Crystal & Symmetry & Case & Functional & Remark & top zone-centre optical mode [cm⁻¹] & observed \\
\hline
Au2 Pt3 & R-3m & +3% shear deformation between [11-20] and [0001] & r²SCAN & without LO-TO splitting & 167 & - \\
Al2 Ga3 N6 Sc1 & P-4m2 & - & GGA-PBEsol & without LO-TO splitting & 772 & - \\
yttrium oxycarbonate & Cmcm & - & r²SCAN & without LO-TO splitting & 1577 & - \\
O8 P1 Sr3 V1 & R3m & P = 5 GPa & GGA-PBEsol & without LO-TO splitting & 1027 & - \\
I5 Li2 Rb3 & Immm & - & GGA-PBEsol & without LO-TO splitting & 306 & - \\
La1 Pd1 Si1 & P-6m2 & - & HSE & without LO-TO splitting & 301 & - \\
Ba2 Ir1 Mn1 O6 & Fm-3m & - & r2SCAN+U & without LO-TO splitting & 665 & - \\
Pb2MgSn3Se6 & C2/m & - & r²SCAN & without LO-TO splitting & 263 & - \\
cadmium oxide & R3m & - & PET-OMat-S+D3(BJ) (machine-learned potential) & without LO-TO splitting & 446 & CdO (rocksalt, Fm-3m): highest zone-centre phonon = 262 cm⁻¹ (infrared measurements) \\
lanthanum niobate & P2/c & - & GGA-PBEsol & without LO-TO splitting & 773 & LaNbO4 (monoclinic fergusonite, C2/c): highest zone-centre phonon = 803.4 cm⁻¹ (powder, 300 K, Raman spectroscopy) \\
Li2B4O7 & I41cd & - & r²SCAN & without LO-TO splitting & 1506 & highest zone-centre phonon = 1428 cm⁻¹ (Raman scattering) \\